La2Te3 (dilanthanum tritelluride) in Pnma, orthorhombic by r²SCAN+rVV10 -> energy offset between the first and second valence bands 0.20 eV
Ba-Al-Sn compound BaAlSn3 in I4mm, tetragonal by r²SCAN -> computed E_g 0.00 eV
γ-tritin tetranitride, r2SCAN-optimized structure by HSE06 with spin-orbit coupling -> computed E_g 1.64 eV; vs measured: band gap 1.55 eV (γ, spinel)
C6H5IO in P212121, orthorhombic by r²SCAN+rVV10 -> density of states effective mass for electrons 6.8 m₀, effective density of states in the conduction band at room temperature 4.5e+20 cm⁻³, energy separation to the next conduction band 0.00 eV, m_h* 4.1 m₀, density of states effective mass of holes 7.0 m₀, effective density of states in the valence band at room temperature 4.6e+20 cm⁻³
BaAg2Al3 in C2/m by r²SCAN -> number of electrons in occupied 5p states per Ba atom 6.0, occupied Ba 5p band centre relative to E_F -13.81 eV, number of electrons in occupied 4d states per Ag atom 9.8, occupied Ag 4d band centre relative to E_F -5.66 eV, number of electrons in occupied 3p states per Al atom 2.4, occupied Al 3p band centre relative to E_F -3.31 eV
α-diplatinum silicide, biaxial ε_∥ = +2.4%, (100) plane by SCAN+rVV10 -> DOS within ~0.2 eV of E_F 0.240 states/eV per atom, average v_F 11.22 10⁵ m/s, strain-induced change in total energy 13.37 meV atom⁻¹, mean in-plane stress σ_∥ (positive = tensile) 5.534 GPa
Ti-Pt-Zn compound TiPt2Zn3 in C2/m, monoclinic by r²SCAN -> G-modulus 60.0 GPa, E 161 GPa, ν 0.34, volumetric mass density 12.1 g cm⁻³, bulk modulus B 165 GPa, A^U 0.65
La2SbO in P4/nmm, tetragonal by r²SCAN+rVV10 -> density of states at the Fermi level 0.53 per eV per atom
Ni-Cu-Sn compound NiCuSn in I4/mmm, tetragonal by r²SCAN (remark: doubtful: it includes the strain energy of another functional's geometry) -> E_form -0.06 eV/atom
Sr-Ag-Au-Ga compound SrAgAu2Ga2 in P-3m1, trigonal by r²SCAN -> shortest Au–Ga distance 2.58 Å, shortest Ag–Ga distance 2.93 Å, shortest Sr–Au distance 3.41 Å
MnFe3B4 in C2/c by HSE06 -> DOS within ~0.4 eV of E_F 0.247 states/eV per atom, spin polarization near the Fermi level -27.15 %, maximum site-projected spin moment 2.793 Bohr magnetons
Ru(0001) on Ta-ended TaN(10−11) (tungsten carbide structure) by r²SCAN+rVV10 -> W_sep 4.99 J/m2, work of adhesion (capped at twice the metal surface energy) 4.99 J/m2, Young's contact angle 57.5 °, interfacial separation 2.26 Å
γ-CoV2O6 in P-1 by r²SCAN+U -> net magnetization 0.33 μ_B/atom; vs measured: saturation moment per atom 0.3222 μB (powder, in a saturating field, 2 K, magnetisation isotherm)
Mg-Pt-Pd compound Mg2PtPd in P4/mmm, tetragonal by MS1 -> E_form -0.83 eV/atom
UPTe in P4/nmm by N12 -> DOS within ~0.2 eV of E_F 2.388 states/eV per atom, spin polarization near the Fermi level 78.41 %, C11 87.52 GPa, C12 99.92 GPa, C13 67.15 GPa, C33 88.12 GPa
palladium hafnium oxide Pd2HfO6 in Pc, monoclinic by r²SCAN -> net magnetization 0.00 μ_B/atom
potassium lanthanum osmium iodide K4La6OsI14 in P4/mnc, tetragonal by r²SCAN+rVV10 -> E_form -1.57 eV/atom
NiV2F12 in P-1 by r²SCAN+U+rVV10 and HSE06 -> low-frequency dielectric constant 5.6
K2NaUTe4 in P2/m by r²SCAN+rVV10 -> E_form -1.09 eV/atom
CuInTe2 in I-42d by r²SCAN -> lattice parameter a 6.233 Å, c-axis length 12.49 Å, volumetric mass density 5.937 g cm⁻³, average nearest-neighbour interatomic distance 2.645 Å; vs measured: a = 6.167, c = 12.34 Å (diffraction), density 6.1 g/cm³ (chalcopyrite)
lanthanum magnesium phosphide La2MgP2 in P4/mbm, tetragonal by r²SCAN (remark: metallic, and in good metals electrons carry most of the heat) -> K/G 1.57, P-wave velocity V_P 5.11 km/s, shear wave velocity 3.00 km/s, average sound velocity 3.32 km/s, Θ_D 341 K, minimum lattice contribution to the thermal conductivity 0.73 W/m-K
sodium palladium hydride Na2PdH2 in I4/mmm, tetragonal by r²SCAN -> bulk modulus 30 GPa
Cu3AsS4 in Pmn21, orthorhombic by r²SCAN -> G-modulus 36.9 GPa, E 96.3 GPa, ν 0.30, volumetric mass density 4.52 g cm⁻³, bulk modulus B 81.3 GPa, A^U 0.29; vs measured: density 4.4 g/cm³ (enargite, specific gravity); Cu3AsS4 (phase not stated): shear modulus 47.5 GPa (298 K, ultrasound), Young's modulus 132 GPa (298 K)
scandium platinum silicide ScPt2Si in Cmcm, orthorhombic, (100) face, ScPt2Si-terminated, with ScPt2Si beneath by r²SCAN -> surface relaxation Δz of the outer Sc atoms (relative to the slab center, outward positive) -0.21 Å, surface relaxation Δz of the outer Pt atoms (relative to the slab center, outward positive) -0.13 Å, surface relaxation Δz of the outer Si atoms (relative to the slab center, outward positive) 0.17 Å
SnS/MoSi2N4 heterobilayer by r²SCAN+rVV10 with HSE06 band edges (remark: this method failed a lab check: barrier for holes) -> VBM of the bottom layer relative to the top layer -0.985 eV
lanthanum gold oxide LaAuO2 in P63/mmc, hexagonal by r²SCAN (remark: without LO-TO splitting) -> highest phonon wavenumber at q = 0 (without LO–TO splitting) 655 cm-1
Al5N3PAs in R3m, rhombohedral by rMS-RPBEl -> computed E_g 0.00 eV
IrAsTe in Pca21 by optB88-vdW -> m_e* 0.77 m₀
Y-Ni-Al compound YNi2Al5 in Immm, orthorhombic by r²SCAN -> abs. cross section per particle volume (small sphere in water, 400–700 nm) 12 μm²/μm³, abs. cross section per particle volume (small sphere in water, 700–1350 nm) 5.8 μm²/μm³
Ca-Y-Cu-Al compound CaY2Cu2Al7 in C2/m, monoclinic, neutral Vac_Y, supercell size: 36 atoms by HSE06 -> DOS within ~0.4 eV of E_F 0.321 states/eV per atom
CoCl3 (cobaltic chloride) in P-31m, trigonal, freestanding sheet, 4 ML by rVV10 -> cleavage energy E_cl 0.29 J/m2
lutetium bismuth oxide LuBiO3 in R3c, rhombohedral by r²SCAN -> energy above hull (E_hull) 42 meV atom⁻¹, energy of cohesion 5.56 eV/atom, volumetric mass density 9.41 g cm⁻³, E_form (SOC) -2.437 eV/atom